{"formula": "beta-GaS", "measured": "formation enthalpy -196 kJ/mol", "xc": "r2SCAN meta-GGA", "formation energy [eV/atom]": -0.78}
{"formula": "NbBa2F8", "sg": "No. 8", "xc": "r2SCAN and HSE06", "remark": "signs depend on the cell's orientation", "piezoelectric strain coefficient (d11) [pC/N]": -1.4, "piezoelectric strain coefficient (d12) [pC/N]": 2.3, "piezoelectric strain coefficient (d13) [pC/N]": 2.4, "piezoelectric strain coefficient (d15) [pC/N]": -0.4, "piezoelectric strain coefficient (d24) [pC/N]": -1.0, "piezoelectric strain coefficient (d26) [pC/N]": 4.1}
{"formula": "ordered BeTe0.6Se0.4", "sg": "No. 119", "case": "Se vacancy (V_Se)", "xc": "DD-RSH-CAM", "transition level above valence band (+2/+1) [eV]": 1.57, "transition level below conduction band (+2/+1) [eV]": 1.38, "transition level above valence band (+1/0) [eV]": 1.74, "transition level below conduction band (+1/0) [eV]": 1.22}
{"formula": "PdCa4O6", "sg": "No. 167", "xc": "r2SCAN meta-GGA", "electron Frohlich coupling": 3.65, "electron polaron binding [meV]": 217, "mean longitudinal polar phonon [meV]": 56}
{"formula": "VNbN2", "sg": "No. 194", "case": "j: 0.32, double counting: fixed, bands: pbesol, kelvin: 600", "xc": "PBEsol+DMFT at 600 K with J = 0.32 eV and a fixed double counting", "magnetic ions' share of the states at the poorer edge of the gap by DMFT, taken as 0 if there is no gap or a wide band sets it [%]": 0.00}
{"formula": "(1 0 0) Al3B2As5 surface", "sg": "No. 44", "case": "7.4 Å thin film", "xc": "DFT (PBEsol)", "surface energy [J/m2]": 0.79}
{"formula": "Rb7EuFe6O34P8", "sg": "No. 2", "xc": "HSE06 hybrid DFT", "sizes of the largest moments within atomic spheres (Eu) [μB]": 5.88, "sizes of the largest moments within atomic spheres (Fe) [μB]": 4.03, "sizes of the largest moments within atomic spheres (O) [μB]": 0.10}
{"formula": "CuPd5Fe2", "sg": "No. 139", "xc": "r2SCAN + SOC", "orbital moments (spins along c, Cu) [μB]": 0.007, "orbital moments (spins along a, Cu) [μB]": 0.006}
{"formula": "Rh10SnPb", "sg": "C2/m", "case": "+2% uniaxial strain along [100], other dimensions held", "xc": "DFT (PBEsol)", "lowest optical phonon at the zone centre (negative if imaginary) [cm⁻¹]": 75.00}
{"formula": "(10-10) Zr3AlN2 surface", "sg": "No. 194", "case": "terminated by 0.5 Al (out of AlZr), with Zr (out of ZrN), N (out of ZrN), Al0.5Zr (out of AlZr) and ZrN beneath", "xc": "r2SCAN meta-GGA", "work function [eV]": 3.34}
{"formula": "FeBa2Ge2O7", "sg": "No. 113", "case": "at 300 kelvin", "xc": "r2SCAN+U", "lattice thermal conductivity [W/(m K)]": 1.4, "isotopically pure lattice thermal conductivity [W/(m K)]": 1.4, "lattice thermal conductivity in 100 nm grains [W/(m K)]": 1.1, "lattice thermal diffusivity [mm²/s]": 0.70, "isochoric heat capacity [MJ/(m³ K)]": 1.97, "heat capacity weighted anharmonic linewidth percent of frequency": 4.6}
{"formula": "ordered Hf0.5Zr0.5O2", "sg": "No. 7", "case": "Al replacing Zr (Al_Zr), ordered alloy phase", "xc": "HSE06 hybrid DFT", "net spin moment (charge 0) [μB]": 1, "net spin moment (charge -1) [μB]": 0}
{"formula": "BaB2Se4", "sg": "No. 9", "case": "K replacing Ba (K_Ba)", "xc": "DD-RSH-CAM", "remark": "further charges may be stable", "transition level above valence band (0/-1) [eV]": 0.55, "transition level below conduction band (0/-1) [eV]": 2.89}
{"formula": "Na3TiP3O9N", "sg": "P1", "xc": "r2SCAN+U", "other spins edge below the valence band top [eV]": 2.47, "other spins edge above the conduction band bottom [eV]": 0.63}
{"formula": "Li8N2Te", "sg": "No. 109", "case": "As replacing N (As_N), on 1 of 8 sublattice sites", "xc": "MS-PBEl", "remark": "doubtful: it includes the strain energy of another functional's geometry", "substitution energy [eV]": -0.40}
{"formula": "NiGeO2", "sg": "No. 129", "xc": "DFT-LDA", "density of states within about 0.2 eV of the Fermi level [states/eV per atom]": 0.218}
{"formula": "InScBa2S5", "sg": "No. 36", "case": "at 300 kelvin", "xc": "r2SCAN+rVV10", "median speed (heat carriers along the best direction) [km/s]": 1.7, "median lifetime (heat carriers along the best direction) [ps]": 9.4}
{"formula": "Pb2Hf3C2", "sg": "No. 187", "xc": "r2SCAN meta-GGA", "density [g/cm³]": 12.47, "energy above competing phases [meV/atom]": 13, "cohesive energy [eV/atom]": 6.45, "states at Fermi level [per eV per atom]": 0.24}
{"formula": "C2H6NO4RbS2", "sg": "No. 14", "xc": "r2SCAN+rVV10", "formation energy [eV/atom]": -0.73}
{"formula": "linnaeite (Co3S4)", "measured": "formation enthalpy -359 kJ/mol (cubic, 298 K)", "xc": "DFT (PBE)", "formation energy [eV/atom]": -0.45}
{"formula": "SrMnO4B", "sg": "No. 62", "xc": "r2SCAN+U", "electron mass (along c) [m_e]": 4.1, "electron mass (along b) [m_e]": 5.7, "electron mass (along a) [m_e]": 7.1}
{"formula": "ZnRuZrSc", "sg": "No. 216", "xc": "DFT (PBEsol)", "remark": "without LO-TO splitting", "highest zone-center phonon frequency [cm-1]": 236}
{"formula": "GeO2", "sg": "No. 33", "measured": "GeO2 (P42/mnm): electronic permittivity 4.4 (along c); GeO2 (amorphous): refractive index 1.607 (at 589 nm); GeO2 (hexagonal, P3121): size of the birefringence 0.04", "xc": "r2SCAN meta-GGA", "electronic permittivity": 2.69, "ionic permittivity": 2.39, "refractive index": 1.64, "birefringence": 0.011, "reflectance below the gap": 0.059, "electronic polarisability [Å³ per formula unit]": 3.97}
{"formula": "Mg6Sr2Ge3", "sg": "No. 189", "xc": "r2SCAN meta-GGA", "formation energy [eV/atom]": -0.38}